DFT (r2SCAN) predicts that AgZn3 (space group P63/mmc) has an energy above the hull (EAH) of 8 meV per atom, an E_coh per atom of 1.85 eV/atom, a N(EF) of 0.21 per eV per atom, a bare Sommerfeld coefficient of 1.92 mJ/(mol K²) and a volumetric mass density of 8.54 g/cc. r2SCAN+rVV10 gives calcium diantimonide (CaSb2) (space group Pnma) an E_coh per atom of 3.33 eV/atom, a N(EF) of 0.17 per eV per atom, a bare Sommerfeld coefficient of 1.20 mJ/(mol K²), a volumetric mass density of 5.43 g/cc and a formation energy with SOC of -0.729 eV/atom. In experiments on CaSb2 (P21/m), the Sommerfeld coefficient is 1.779 mJ/(mol K²) (from 0.55 to 4 K, by heat capacity, on a single crystal). DFT (r2SCAN) gives RhPt2Sn4 (space group R-3m) an energy above the hull (EAH) of 33 meV per atom, an E_coh per atom of 4.75 eV/atom, a N(EF) of 0.34 per eV per atom, a bare Sommerfeld coefficient of 5.60 mJ/(mol K²), a volumetric mass density of 10.98 g/cc and a formation energy with SOC of -0.468 eV/atom. PBEsol+DMFT predicts that HfCrP (space group P-62m) has a Sommerfeld coefficient γ of 6.153 mJ/(mol K²). DFT (r2SCAN) gives Sc2NbC2 (space group R-3m) an energy above the hull (EAH) of 23 meV per atom, an E_coh per atom of 6.64 eV/atom, a N(EF) of 0.39 per eV per atom, a bare Sommerfeld coefficient of 4.55 mJ/(mol K²) and a volumetric mass density of 4.66 g/cc. r2SCAN+rVV10 predicts that amorphous Si0.7Al0.22Zr0.08O0.868N0.682 (remark: a learned potential made the glass) has a S_vib at T = 300 K of 1.50 k_B per atom and a ZPE of 102 meV per atom. PBEsol+DMFT predicts that Y6CoSb2 (space group P-62m) has a Sommerfeld coefficient γ of 31.383 mJ/(mol K²). DFT (r2SCAN) predicts that Ti6ZnBi (space group P-6m2) has an energy above the hull (EAH) of 57 meV per atom, an E_coh per atom of 4.09 eV/atom, a N(EF) of 0.60 per eV per atom, a bare Sommerfeld coefficient of 11.36 mJ/(mol K²), a volumetric mass density of 6.61 g/cc and a formation energy with SOC of -0.089 eV/atom. r2SCAN+rVV10 gives BaGa2Se2S2 (space group Cccm) a heat capacity at 50 K and constant volume of 58.1 J/(mol K), a heat capacity at 100 K and constant volume of 108.5 J/(mol K), a heat capacity at 200 K and constant volume of 149.8 J/(mol K), a heat capacity at 298 K and constant volume of 162.4 J/(mol K), a heat capacity at 600 K and constant volume of 171.5 J/(mol K) and a heat capacity at 1000 K and constant volume of 173.6 J/(mol K). DFT (r2SCAN) gives CoIn3 (space group P42/mnm) an E_coh per atom of 2.99 eV/atom, a N(EF) of 0.23 per eV per atom, a bare Sommerfeld coefficient of 2.16 mJ/(mol K²) and a volumetric mass density of 8.17 g/cc. PBEsol+DMFT gives Pd3Cu2Sb (space group Cmmm) a Sommerfeld coefficient γ of 5.238 mJ/(mol K²). r2SCAN+rVV10 predicts that K2Th2PuTe6 (space group C2/m) has an energy above the hull (EAH) of 44 meV per atom, an E_coh per atom of 4.45 eV/atom, a N(EF) of 0.48 per eV per atom, a bare Sommerfeld coefficient of 12.4 mJ/(mol K²), a volumetric mass density of 5.90 g/cc and a formation energy with SOC of -1.406 eV/atom. DFT (r2SCAN) gives Pd2Ag9Au (space group P-1) an energy above the hull (EAH) of 13 meV per atom, an E_coh per atom of 3.18 eV/atom, a N(EF) of 0.28 per eV per atom, a bare Sommerfeld coefficient of 7.9 mJ/(mol K²), a volumetric mass density of 11.35 g/cc and a formation energy with SOC of -0.059 eV/atom. DFT (r2SCAN) predicts that La8RhPt2 (space group C2/m) has an energy above the hull (EAH) of 42 meV per atom, an E_coh per atom of 5.03 eV/atom, a N(EF) of 0.92 per eV per atom, a bare Sommerfeld coefficient of 23.9 mJ/(mol K²), a volumetric mass density of 7.41 g/cc and a formation energy with SOC of -0.633 eV/atom. DFT (r2SCAN) predicts that BaAuZn2Al (space group I4mm) has an energy above the hull (EAH) of 97 meV per atom, an E_coh per atom of 2.79 eV/atom, a N(EF) of 0.58 per eV per atom, a bare Sommerfeld coefficient of 6.85 mJ/(mol K²), a volumetric mass density of 7.24 g/cc and a formation energy with SOC of -0.402 eV/atom. DFT (r2SCAN) predicts that Na2Ta3S8 (space group C2/m) has an energy above the hull (EAH) of 29 meV per atom, an E_coh per atom of 5.02 eV/atom, a N(EF) of 0.18 per eV per atom, a bare Sommerfeld coefficient of 5.6 mJ/(mol K²), a volumetric mass density of 4.78 g/cc and a formation energy with SOC of -1.196 eV/atom.